| Formula | Symmetry | Case | Method | Cell volume per atom [Å3/atom] | measured |
|---|---|---|---|---|---|
| Ni2MoO5 | Ama2 | - | r2SCAN+U | 11.6 | - |
| Y2GaAl4Si | Amm2 | - | HSE06 | 19.0 | - |
| C11H11NO2 | P21 | - | r2SCAN+rVV10 | 8.8 | - |
| C8H5IN4 | P-1 | at 3 GPa | vdW-DF3-opt2 | 10.2 | - |
| Ag3BaTe3 | P63/m | - | r2SCAN+rVV10 | 32.5 | - |
| RhRu5Ti6 | Immm | - | r2SCAN | 14.4 | - |
| NaFe(SeO4)2 | C2/m | - | r2SCAN+U | 13.4 | volume 13.34 Å³/atom (diffraction) |
| TiFePtNi | P4mm | - | r2SCAN | 13.6 | - |
| Cu3RhSc4 | Pmmm | - | r2SCAN | 16.9 | - |
| Pt2Pd3 | I4/mmm | - | PBEsol | 14.7 | - |
| Cd2InLiS4 | I-42m | - | PBEsol | 23.6 | - |
| B24ScZr | R-3m | - | r2SCAN | 7.8 | - |